orthorhombic BaClNPb (Pmm2), at 6 GPa | DFT (LDA) | calculated E_gap: 0.00 eV
monoclinic AgBr₄Rh (C2/m) | r²SCAN+rVV10 | CBM effective mass: 1.40 m_e
monoclinic cadmium pyroniobate (C2/m), on the lattice of Ca2Nb2O7 | HSE06+BSE | binding energy E_bind of the lowest momentum-direct exciton: 0.934 eV | photon energy of the first optically allowed exciton resonance: 3.944 eV | 589 nm refractive index with excitonic contributions included: 2.079
Cs2CaCd2S4 (C2/m), (010) surface, 4.2 Å film | HSE12 | conduction band minimum below the vacuum level: 2.14 eV
tetragonal Ag₃Mg₄Rh (P4/mmm) | DFT-r2SCAN | average Bader charge of Mg: 1.56 e | average Bader charge of Rh: -1.98 e | average Bader charge of Ag: -1.42 e
C40 titanium disilicide (P6₂22) | DFT-r2SCAN | absorptive part ε_2 of the interband dielectric function averaged from 800 to 2500 nm: 27
orthorhombic Fr₂MnSe₂ (Ibam) | r²SCAN+rVV10 | electric field gradient (EFG) V_zz at francium nuclei: -9.63 ×10²¹ V/m² | Fr-site field-gradient asymmetry parameter: 0.14 | electric field gradient (EFG) V_zz at manganese nuclei: -1.84 ×10²¹ V/m² | Mn-site field-gradient asymmetry parameter: 0.26 | magnitude of the Mn quadrupole coupling constant: 14.7 MHz | max. NQR freq. (Mn): 4.34 MHz
trigonal PRhTi (P31m), neutral titanium-on-rhodium antisite (TiRh), 27-atom cell | HSEsol | near-Fermi-level density of states (DOS, window half-width ≈ 0.4 eV): 0.442 states/eV per atom
rhombohedral Fe₃Ir (R3̄m) | DFT-r2SCAN | net spin moment: 2.38 μB/atom
La2AgAl (Pmm2) | DFT-r2SCAN | electric field gradient (EFG) V_zz at silver nuclei: 5.64 ×10²¹ V/m² | Ag-site field-gradient asymmetry parameter: 0.15 | electric field gradient (EFG) V_zz at aluminum nuclei: 1.31 ×10²¹ V/m² | Al-site field-gradient asymmetry parameter: 0.31 | magnitude of the Al quadrupole coupling constant: 4.64 MHz | max. NQR freq. (Al): 1.37 MHz
NbSi₂(101̄1) (P6₂22) on TaN(101̄1) (P6̄2m) | r²SCAN+rVV10 | ideal work of separation: 2.80 J/m2 | shortest film–substrate distance: 2.02 Å | Φ(NbSi₂) − Φ(TaN): 0.48 eV
tetragonal Ga₂Th (I4₁/amd), conduction-band electrons | r²SCAN + spin-orbit coupling (remark: The undoped crystal's own electrons and holes change the coefficient by 10 μV/K or more up to 10²⁰ per cm³ at 300 K, up to 10²¹ at 600 K and up to 10²¹ at 900 K, and the second set's often at heavier doping and lower temperature too. Those values, of which some even have their sign reversed, hang on the overlap, and on giving electrons and holes the same relaxation time. r2SCAN can close a real gap. HSE06 gives these bands no gap) | Seebeck coefficient S at T = 600 K and doping concentration 1e+18 cm⁻³: 5 uV/K | Seebeck coefficient S at T = 600 K and doping concentration 1e+19 cm⁻³: 3 uV/K | Seebeck coefficient S at T = 600 K and doping concentration 1e+20 cm⁻³: -24 uV/K | Seebeck coefficient S at T = 600 K and doping concentration 1e+21 cm⁻³: -93 uV/K
rhombohedral Nd₄S₁₂Si₃ (R3c) | DFT-r2SCAN | bulk-to-shear modulus ratio: 2.98 | longitudinal wave velocity: 4.60 km/s | speed of sound (transverse waves): 2.21 km/s | mean sound speed: 2.49 km/s | Debye temp.: 263 K | glass limit of κ_lat: 0.63 W m⁻¹ K⁻¹
monoclinic C₃Mn₂U₂ (C2/m) | DFT-r2SCAN | average volume per atom: 12.1 Å3/atom
orthorhombic BiMg₁₄Zr (Amm2) | DFT-r2SCAN | E_f: -0.01 eV/atom
tetragonal SnTi₃ (I4/mmm) | DFT-r2SCAN | near-Fermi-level density of states (DOS, window half-width ≈ 0.2 eV): 1.039 states/eV per atom | Fermi velocity averaged over the Fermi surface: 2.556 10⁵ m/s | Drude ħω_p (rms average over x, y and z): 3.361 eV | ħω_p,ab: 3.556 eV | direction-averaged ρλ: 13.16 10⁻¹⁶ Ω m² | ρλ figure of merit for basal-plane transport: 13.02 10⁻¹⁶ Ω m²
hexagonal Mn5Si3 (P63/mcm) | DFT-r2SCAN | real part of the relative permittivity at 633 nm: 1.5 | Im(ε) at 633 nm: 21
TbInO3 (P63cm) | DFT-r2SCAN | wavenumber of the most intense infrared band: 278 cm-1 | integrated intensity of the strongest infrared absorption band: 1634 km/mol | sum of IR intensities: 3438 km/mol | highest LO frequency of the IR-active modes: 645 cm-1
TiO2 (I41/amd) | Buckingham (force field) | average volume per atom: 25.5 Å3/atom; vs expt.: TiO2 (P42/mnm): volume = 10.39 Å³/atom (diffraction)
ε-molybdenum trioxide, hydrogen interstitial (Hᵢ), in equilibrium with the phases into which the crystal would decompose | r²SCAN+rVV10 with HSE06 band edges (remark: further charges may be stable) | formation energy in the +1 charge state with the Fermi level at the valence band maximum: -1.65 eV | formation energy in the 0 charge state with the Fermi level at the valence band maximum: 0.65 eV
rhombohedral Cd₂O₆PbTi (R3) | DFT-r2SCAN | energy separation to the next conduction band at the CBM: 2.14 eV | minimum VB1–VB2 splitting over states near the VBM: 0.00 eV | effective hole mass m_h* along the direction of smallest mass: 1.88 m_e | highest hole effective mass in any crystal direction: 3.04 m_e | abs(E_v↑ − E_v↓): 0.00 eV | separation ΔE between the top valence band and the next lower band at the hole band edge: 0.20 eV
tetragonal BiFe₂O₈Pa (I4̄m2) | r²SCAN+U | (ρλ)_max (worst transport axis): 343 ×10⁻¹⁶ Ω m² | transport spin polarisation: 58 %
chalcopyrite magnesium germanium phosphide | r²SCANh | optical dielectric constant: 7.92 | lowest optical phonon frequency ω_opt(Γ): 117 cm-1 | maximum phonon frequency ω_max at Γ (with NAC): 427 cm-1
triclinic AlCCl₄CuO (P1̄) | r²SCAN+rVV10 | E_f: -1.27 eV/atom
tetragonal Ir₈Mn(100) (I4/mmm), terminated by half a layer of MnIr₂, with 3 Ir beneath | DFT-r2SCAN | half the trace of the surface stress tensor (tensile positive): 2.6 N/m
CuAu-type In₀.₅Ga₀.₅As, zinc substituting for gallium (ZnGa), an ordered alloy | DFT-HSE06 (remark: shallow levels aren't counted) | most favorable charge state for all E_F from VBM to CBM: -1 e
tetragonal Ga₆InN₇ (I4̄m2) | DFT-HSE06 | average volume per atom: 11.9 Å3/atom
rhombohedral B₂O₆PrSc (R3̄) | DFT-r2SCAN (remark: 4f levels left out) | calculated E_gap: 5.10 eV
HfRhIr2 (P4/mmm) | DFT-r2SCAN | real part of the relative permittivity at 633 nm: -2.4 | Im(ε) at 633 nm: 21
PdPtSe2 (Pmmm) | DFT-HSE06 | calculated min. direct gap: 0.80 eV | bandgap calculated with spin–orbit coupling (SOC): 0.18 eV
Fm-3m Ag(100) on Immm Rb2PtS2(011) | r²SCAN+rVV10 (remark: this method failed a lab check: work of separation) | ideal work of separation: 0.541 J/m2
diamond-cubic germanium | Boltzmann equation in r²SCAN | wave-like tunneling fraction of the lattice thermal conductivity at room temperature from the Boltzmann transport equation with r2SCAN: 0.51 % | κ_L anisotropy (max/min) at room temperature from the r²SCAN phonon BTE: 1.00 | lowest principal lattice thermal conductivity at room temperature from the phonon Boltzmann equation with r2SCAN force constants: 62.39 W m⁻¹ K⁻¹ | mean fractional phonon linewidth ⟨Γ/ω⟩ at room temperature from r²SCAN: 0.4 % | lattice thermal conductivity (κ_xx + κ_yy + κ_zz)/3 at room temperature (r2SCAN, BTE): 62.39 W m⁻¹ K⁻¹; vs expt.: thermal conductivity = 60 W/(m K) (bulk)